Calculated properties

With LDA, we obtain for In5PSb4 (#160) an energy of formation of -0.07 eV/atom.
With r²SCAN, we obtain for Pt7Ag4 (#12) an energy of formation of -0.03 eV/atom.
With r²SCAN, we obtain for Ba12Sr3In (#123) an energy of formation of -0.06 eV/atom.
Calculations on LaNbO4 (#216) with PBEsol yield an energy of formation of -2.93 eV/atom.
Calculations on NbSeO4 (#1) with r2SCAN+rVV10 yield an energy of formation of -1.95 eV/atom.
Calculations on Na5TlF8 (I-4) with r²SCAN yield an energy of formation of -2.69 eV/atom.
Calculations on SrCaTa2Nb2O12 (P-3) with r2SCANh yield an energy of formation of -3.19 eV/atom.
With r²SCAN, we obtain for Mg3Hf5Zr (#8) an energy of formation of 0.04 eV/atom.
With HSE06, we obtain for CdGeN2 (Pna21) an energy of formation of 0.00 eV/atom.
With revPBE, we obtain for cubic BaTiO3 (Pm-3m) an energy of formation of -2.91 eV/atom. Experiment gives BaTiO3 (P4mm) a formation enthalpy of -1659.8 kJ/mol (298 K).
With r2SCAN+rVV10, we obtain for Ba11Ga9C60 (#8) an energy of formation of -0.14 eV/atom.
With LDA, we obtain for MgGaTlSe2Te2 (#5) an energy of formation of -0.47 eV/atom.
With r²SCAN, we obtain for PdPtAl3 (#156) an energy of formation of -0.95 eV/atom.
With r2SCANh, we obtain for BiCuOSe (#129) an energy of formation of -0.74 eV/atom.
With LDA, we obtain for TiNi2Ga (P4/mmm) an energy of formation of -0.47 eV/atom. Experiment gives TiNi2Ga (Fm-3m) a formation enthalpy of -170 kJ/mol (298 K, direct reaction calorimetry).
Calculations on In2GeS (#166) with PBEsol yield an energy of formation of -0.16 eV/atom.
With SCAN+rVV10, we obtain for PbSb3 (#166) an energy of formation of 0.01 eV/atom.
Calculations on BaPdInSn2 (#107) with rev-vdW-DF2 yield an energy of formation of -0.65 eV/atom.
Calculations on Ti4N3 (#139) with PBEsol yield an energy of formation of -1.76 eV/atom.
With r2SCAN+rVV10, we obtain for Cs3Tl2Cl9 (#167) an energy of formation of -1.65 eV/atom.
Calculations on Nb2V3W (#166) with r²SCAN yield an energy of formation of -0.09 eV/atom.
Calculations on Cs2MgH4 (#139) with r2SCAN+rVV10 yield an energy of formation of -0.36 eV/atom.
Calculations on LiBa2AlSi2 (#72) with r2SCAN+rVV10 yield an energy of formation of -0.49 eV/atom.
With r2SCAN+U, we obtain for Cs2GaNpBr6 (C2/m) an energy of formation of -1.74 eV/atom.
With r2SCAN+U, we obtain for Sr2MnO3 (#62) an energy of formation of -2.63 eV/atom.
Calculations on Na2Ti2As2O (I4/mmm) with revPBE+D3 yield an energy of formation of -1.24 eV/atom.
With WC, we obtain for Ba2RuCoO6 (Fm-3m) (remark: doubtful: it includes the strain energy of another functional's geometry) an energy of formation of -1.81 eV/atom.
Calculations on Zr4NbN5 (R-3m) with r²SCAN yield an energy of formation of -1.83 eV/atom.
With rVV10, we obtain for PtCl2Br2 (P2/m) an energy of formation of -0.59 eV/atom.
With r2SCAN+U, we obtain for ZnV3O8 (Iba2) an energy of formation of -2.27 eV/atom.
With MS-PBEl, we obtain for CsKAsF6 (#156) an energy of formation of -2.32 eV/atom.
With r2SCAN+rVV10, we obtain for KPb2LaBr8 (#10) an energy of formation of -1.56 eV/atom.